In the laboratory, MnF2 (MnF2 V, fluorite, Fm-3m, Z = 4, 1123 K, at 1 bar) shows a unit cell volume of 152.7 Å³.

According to lab measurements, CsCoF3 (9R, R-3m, hexagonal axes, Z = 9) has a unit cell volume of 751.2 Å³.

In the laboratory, CaSiSnO5 (C2/c, 32 atoms per cell, 300 K, diffraction) shows a unit cell volume of 388.2 Å³.

In the laboratory, PNF2 (P21/c, Z = 8, diffraction) shows a unit cell volume of 498.4 Å³.

According to lab measurements, K2UF6 (β1, P-62m, 9 atoms per cell, single crystal, X-ray diffraction) has a unit cell volume of 139.4 Å³.

In the laboratory, CaHfF6 (ordered ReO3 type, cubic, Fm-3m, Z = 4, 298 K) shows a unit cell volume of 605.9 Å³.

According to lab measurements, AgNiF3 (Pm-3m, 5 atoms per cell, powder) has a unit cell volume of 60.98 Å³.

In the laboratory, La2Zr2O7 (cubic pyrochlore, Fd-3m, 88 atoms per cell, 300 K, powder XRD) shows a unit cell volume of 1260 Å³.

In the laboratory, Mg24Y5 (β (bcc), I-43m, 58 atoms per cell, precipitate in Mg alloy matrix) shows a unit cell volume of 1443 Å³.

In the laboratory, YbRh2Ge2 (CeAl2Ga2 type, I4/mmm, Z = 2) shows a unit cell volume of 166.1 Å³.

According to lab measurements, HoAs (NaCl type, Fm-3m, 8 atoms per cell) has a unit cell volume of 192.2 Å³.

According to lab measurements, Ti5Sn3 (P63/mcm, 16 atoms per cell, diffraction) has a unit cell volume of 306 Å³.

In the laboratory, Ca5(PO4)3F (fluorapatite, P63/m, 42 atoms per cell, synthetic) shows a unit cell volume of 523.1 Å³.

According to lab measurements, KFe3(SO4)2(OH)6 (jarosite, R-3m, hexagonal axes, 78 atoms per cell, synthesized at 95 C, contains excess hydronium) has a unit cell volume of 788.7 Å³.

In the laboratory, YOF (rhombohedral, R-3m, Z = 6, hexagonal axes) shows a unit cell volume of 240.5 Å³.

In the laboratory, PbI2 (4H, P63mc, 6 atoms per cell) shows a unit cell volume of 251.4 Å³.

In the laboratory, C3H3ON2Cl (P-1, Z = 8, 150 K, diffraction) shows a unit cell volume of 952.2 Å³.

According to lab measurements, Y2O2Bi (I4/mmm, Z = 2, powder) has a unit cell volume of 198.7 Å³.

In the laboratory, ThSe (rock salt (B1), Fm-3m, 8 atoms per cell) shows a unit cell volume of 201.2 Å³.

According to lab measurements, Os (hcp, P63/mmc, 2 atoms per cell) has a unit cell volume of 27.72 Å³.

In the laboratory, YB4 (P4/mbm, Z = 4) shows a unit cell volume of 203.1 Å³.

According to lab measurements, CaFFeAs (tetragonal, P4/nmm, 8 atoms per cell) has a unit cell volume of 129.4 Å³.

In the laboratory, CoPt (P4/mmm, 2 atoms per cell, diffraction) shows a unit cell volume of 26.68 Å³.

According to lab measurements, LaB6 (D2_1 (CaB6 type), Pm-3m, Z = 1) has a unit cell volume of 71.47 Å³.

In the laboratory, CdH6C4S4O2 (C2/c, Z = 4, 123 K, diffraction) shows a unit cell volume of 898.6 Å³.

In the laboratory, V4O7 (P-1, Z = 2, diffraction) shows a unit cell volume of 220.9 Å³.

In the laboratory, GdNi2 (C15 Laves (MgCu2 type), Fd-3m, Z = 8) shows a unit cell volume of 373.2 Å³.

According to lab measurements, CuSe2 (Pnnm, Z = 2) has a unit cell volume of 116.6 Å³.

According to lab measurements, CaAuIn2 (Cmcm, 16 atoms per cell, single crystal, single-crystal X-ray diffraction) has a unit cell volume of 372.6 Å³.

According to lab measurements, MgV2O4 (Fd-3m, 56 atoms per cell, 298 K, Rietveld refinement of powder X-ray diffraction) has a unit cell volume of 592.5 Å³.

According to lab measurements, HoCoC2 (Amm2, Z = 2, polycrystal, 295 K, powder XRD) has a unit cell volume of 95.52 Å³.

In the laboratory, Cs2K2B10O17 (C2/c, Z = 4, diffraction) shows a unit cell volume of 1639 Å³.